{"compound": "HfMoN2", "space_group": "P-6", "method": "DFT (PBEsol)", "lowest Γ-point phonon frequency excluding acoustic modes (imaginary reported as negative) [cm^-1]": 133.2, "phonon-limited basal-plane resistivity at room temperature [μΩ cm]": 43.23, "ρ_ph(300 K) along c [μΩ cm]": 41.31, "total EPC strength λ": 0.228, "conduction-electron mean free path at room temperature [nm]": 9.683}
{"compound": "ordered MgSe0.2S0.8", "space_group": "I4/mmm", "system": "300 K", "method": "r2SCAN meta-GGA", "third-order force as a percentage of the second-order force for classical thermal displacements": 19, "four-phonon scattering as a percentage of all scattering of heat-carrying phonons": 14, "off-diagonal contribution to lattice thermal conductivity in percent": 6}
{"compound": "C18H14ClF3O2", "space_group": "P21", "method": "r2SCAN+rVV10", "distance to the convex hull [meV per atom]": 232, "crystal binding energy relative to isolated atoms [eV/atom]": 5.07, "ρ_calc [g/cc]": 1.54}
{"compound": "Pd5AuSn2", "space_group": "Immm", "method": "r2SCAN meta-GGA", "net magnetization [μB per atom]": 0.00}
{"compound": "MnNi3Co3Pt", "space_group": "P4mm", "method": "optB88-vdW", "net magnetization [μB per atom]": 1.28}
{"compound": "Ti4MnSb2", "space_group": "I4/mcm", "method": "r2SCAN meta-GGA", "Drude plasma frequency [eV]": 1.88, "root mean square (RMS) electron velocity on the Fermi surface [×10⁵ m/s]": 2.51, "ρ_0 × λ [×10⁻¹⁶ Ω m²]": 37.8, "minimum plasma frequency [eV]": 1.20, "largest principal value of ω_p [eV]": 2.78, "product of bulk resistivity and mean free path (ρ_0λ) along the optimal axis [×10⁻¹⁶ Ω m²]": 18.8}
{"compound": "Ir2Sn3", "space_group": "P63/mmc", "method": "r2SCAN meta-GGA", "V/N [A^3/atom]": 20.6}
{"compound": "CuNiO2", "space_group": "P63/mmc", "method": "r2SCAN meta-GGA", "T_C [K]": 326, "mean-field transition temperature T_MF [K]": 384, "asymptotic Curie temperature [K]": 384, "magnon bandwidth [meV]": 292}
{"compound": "2H-tungsten disulfide", "method": "HSE06 hybrid DFT", "calculated minimum direct band gap [eV]": 2.30, "calculated E_g (with SOC) [eV]": 1.60, "calculated smallest direct gap including spin–orbit coupling (SOC) [eV]": 2.01, "expt.": "smallest direct gap 2.0 eV (300 K, A exciton transition energy, exciton binding not added), band gap 1.4 eV (layered van der Waals crystal, 300 K, ionic liquid-gated ambipolar transistor transfer curves)"}
{"compound": "NaFeI4", "space_group": "I-4", "method": "r2SCAN+U+rVV10", "Néel temperature T_N [K]": 9.1, "mean-field transition temperature T_MF [K]": 18, "asymptotic Curie temperature [K]": -47, "magnon bandwidth [meV]": 3.4, "speed of the fastest magnons [km s⁻¹]": 2.9, "min. magnon speed [km s⁻¹]": 0.56}
{"compound": "hexagonal WC", "space_group": "P-6m2", "system": "neutral C vacancy, C-rich", "method": "r2SCAN meta-GGA", "formation enthalpy [eV]": 2.61}
{"compound": "orthorhombic dicalcium silicide", "space_group": "Pnma", "system": "600 K", "method": "r2SCAN meta-GGA", "κ_L,a [W/(m K)]": 1.3, "κ_lat (b axis) [W/(m K)]": 1.4, "κ_lat (c axis) [W/(m K)]": 1.4}
{"compound": "MgAu2O4", "space_group": "I41/a", "method": "r2SCAN meta-GGA", "lowest Γ-point phonon frequency excluding acoustic modes (imaginary reported as negative) [cm^-1]": -75.15, "mean clamped-ion dielectric constant": 6.779, "n_∞ (orientational average)": 2.604}
{"compound": "YSc3Ga2", "space_group": "Pmc21", "method": "r2SCAN meta-GGA", "μ_0M [T]": 0.19, "spin polarization P at the Fermi energy [%]": 73}
{"compound": "La3CeO6", "space_group": "R-3", "method": "r2SCAN+U", "net magnetization [μB per atom]": 0.10}
{"compound": "PtHfIrO6", "space_group": "Pmn21", "method": "r2SCAN meta-GGA", "V/N [A^3/atom]": 11.3}
{"compound": "CH2HgN5", "space_group": "P21/c", "method": "r2SCAN+rVV10", "m_h* (DOS) [m₀]": 2.0, "N_v at room temperature [per cm³]": 7.2e+19, "ΔE(VB1–VB2) [eV]": 0.16}
{"compound": "Cs3EuSb2O6", "space_group": "P-3m1", "system": "121Sb Mössbauer spectrum", "method": "r2SCAN meta-GGA", "δ_IS (Sb, rel. to InSb) [mm/s]": 0.60, "Sb quadrupole coupling constant [mm/s]": 12.08, "EFG tensor eigenvalue V_zz for Sb [×10²¹ V/m²]": -27.6, "asymmetry parameter of the electric field gradient at Sb": 0.00}
{"compound": "Ca2NiCuGa", "space_group": "Imm2", "method": "r2SCAN meta-GGA", "Drude plasma frequency [eV]": 4.37, "root mean square (RMS) electron velocity on the Fermi surface [×10⁵ m/s]": 5.05, "ρ_0 × λ [×10⁻¹⁶ Ω m²]": 14.5, "minimum plasma frequency [eV]": 2.38, "largest principal value of ω_p [eV]": 6.56, "product of bulk resistivity and mean free path (ρ_0λ) along the optimal axis [×10⁻¹⁶ Ω m²]": 7.18}
{"compound": "diaboleite (H4Pb2CuO4Cl2)", "method": "LC-ωPBE", "calculated VBM–CBM gap [eV]": 8.38}
{"compound": "Sr2PdAgP2", "space_group": "P-6m2", "method": "r2SCAN meta-GGA", "modulus of rigidity (G) [GPa]": 37.0, "Young modulus [GPa]": 94.5, "Poisson's ratio σ": 0.28, "ρ_calc [g/cc]": 5.51, "incompressibility K [GPa]": 67.5, "elastic anisotropy index Aᵁ": 0.24}
{"compound": "Rb3H2I", "space_group": "P-3m1", "method": "r2SCAN+rVV10", "V/N [A^3/atom]": 33.5}
{"compound": "Mg2RhIn", "space_group": "Cmcm", "method": "r2SCAN meta-GGA", "maximum first-shell bond length around magnesium [Å]": 3.066}
{"compound": "Mg7Au2Ga", "space_group": "P3m1", "method": "r2SCAN meta-GGA", "average QTAIM atomic volume of Mg [Å3]": 7.8, "average QTAIM atomic volume of Au [Å3]": 52.3, "average QTAIM atomic volume of Ga [Å3]": 48.7}
{"compound": "ζ-vanadium pentoxide", "space_group": "C2/m", "method": "r2SCAN+U", "calculated minimum direct band gap [eV]": 2.21, "expt.": "V2O5 (Pmmn): smallest direct gap 2.3 eV (powder, diffuse reflectance)"}
{"compound": "Sr(VO)2(PO4)2", "space_group": "Fdd2", "method": "r2SCAN+U", "remark": "the magnetic order is undecided", "net magnetization [μB per atom]": 0.13}
{"compound": "Cu2HgSnSeS3", "space_group": "Cm", "system": "holes in the valence band", "method": "r2SCAN with spin–orbit coupling", "remark": "The undoped crystal's own electrons and holes change the coefficient by 10 μV/K or more up to 10¹⁹ per cm³ at 300 K, up to 10²⁰ at 600 K and up to 10²⁰ at 900 K, and the second set's often at heavier doping and lower temperature too. Those values, of which some even have their sign reversed, hang on the gap, and on giving electrons and holes the same relaxation time. r2SCAN usually makes a gap too narrow. HSE06 gives these bands a gap of 0.62 eV", "(PF/τ)_max (300 K) [×10¹⁰ W/(m K² s)]": 14, "(PF/τ)_max (600 K) [×10¹⁰ W/(m K² s)]": 40, "(PF/τ)_max (900 K) [×10¹⁰ W/(m K² s)]": 64}
{"compound": "AgOsCl2F6", "space_group": "Cmmm", "method": "r2SCAN+rVV10", "number of electrons in occupied 4d states per Ag atom": 9.9, "normalized first moment of the occupied Ag 4d projected density of states about the VBM [eV]": -0.96, "number of electrons in occupied 5d states per Os atom": 5.0, "normalized first moment of the occupied Os 5d projected density of states about the VBM [eV]": -4.71, "number of electrons in occupied 3p states per Cl atom": 4.8, "normalized first moment of the occupied Cl 3p projected density of states about the VBM [eV]": -2.65}
{"compound": "CaSnTeO6", "space_group": "P312", "method": "r2SCAN with spin–orbit coupling", "valence-band spin splitting [meV]": 6, "conduction-band spin splitting Δ_c [meV]": 0.00}
{"compound": "In(101)/orthorhombic perovskite-structured LaInO3(100) stack", "method": "r2SCAN+rVV10", "remark": "this method failed a lab check: a work of adhesion's change between two substrates", "work of interfacial separation per unit area [J/m2]": 1.00, "work of adhesion (capped at twice the metal surface energy) [J/m2]": 1.00, "angle of contact [°]": 21}
{"compound": "Hf3Ru3GeAs2", "space_group": "P-62m", "method": "r2SCAN meta-GGA", "magnitude of C_Q(Ru) [MHz]": 54.2, "highest-frequency Ru NQR line [MHz]": 16.2, "EFG tensor eigenvalue V_zz for Ge [×10²¹ V/m²]": -7.95, "asymmetry parameter of the electric field gradient at Ge": 0.00, "magnitude of C_Q(Ge) [MHz]": 37.7, "highest-frequency Ge NQR line [MHz]": 6.28}
{"compound": "ordered MgTe0.25Se0.5S0.25", "space_group": "P-4m2", "system": "N replacing Se (N_Se)", "method": "r2SCAN+rVV10 with HSE06 band edges", "remark": "further charges may be stable", "zero-phonon line for electron capture in charge state 0 [eV]": 2.00}